First-principles data

crystal; symmetry; system; functional; remark; formation energy [eV per atom]; measured
Sr8Mg2Au; C2/m; -; DFT (r2SCAN); -; -0.13; -
Ba₂SiAs₃; #64; -; r2SCAN+rVV10; -; -0.96; -
NiCu₂Au₄; #139; -; DFT (r2SCAN); -; 0.03; -
Nb₄VIr₅; #123; -; DFT (r2SCAN); -; -0.59; -
Na2BaSrBi2; P-4m2; -; hybrid DFT (HSE06); -; -0.82; -
TiZnGa; #194; -; MACE-MPA-0 (machine-learned potential); -; -0.35; -
Sr3Ca3SeTeS4; C2; 2 + 2 superlattice; hybrid DFT (HSE06); -; -2.18; -
Sc₀.₁₂₅Ga₁.₈₇₅O₃; #12; disordered solid solution; DFT (r2SCAN); -; -2.18; -
BaWO₄ (barium tungstate); #11; -; TM; doubtful: it includes the strain energy of another functional's geometry; -2.60; BaWO4 (I41/a): formation enthalpy = -402 kcal/mol (298 K)
Ag3Au3Sn2; C2/m; -; DFT (r2SCAN); -; 0.00; -
CdHgSe2; Cm; -; DFT-PBEsol; -; -0.38; -
LaNi₃Ga; #74; -; DFT (r2SCAN); -; -0.39; -
V₂W₂C₃; #12; -; mBEEF; doubtful: it includes the strain energy of another functional's geometry; -0.24; -
TlCaCeBr₆; #163; -; r2SCAN+U; -; -1.98; -
TaMoNi₆; #25; -; DFT (r2SCAN); -; -0.20; -
La₂Ir₃GaSi₄; #115; -; DFT (r2SCAN); -; -0.93; -
Pt8Al; I4/mmm; -; DFT-PBEsol; -; -0.33; -
NaScTi₂O₆; #146; -; DFT-PBEsol; -; -3.10; -
Zr4HfC4; I4/m; -; OFR2; doubtful: it includes the strain energy of another functional's geometry; -0.98; -
LaCrSnO₆; #163; -; r2SCAN+U; -; -2.34; -
Ba2Au2In; P4/mbm; -; DFT (r2SCAN); -; -0.71; -
Rb₅NpS₆; #12; -; r2SCAN+rVV10; -; -1.30; -
Ga0.875Mo0.125N; P63mc; random alloy; DFT (r2SCAN); -; -0.49; -
LiHg3; P63/mmc; -; DFT (r2SCAN); -; -0.20; formation enthalpy = -112.1 kJ/mol (291 K, thermochemical data quoted from Bichowsky and Rossini)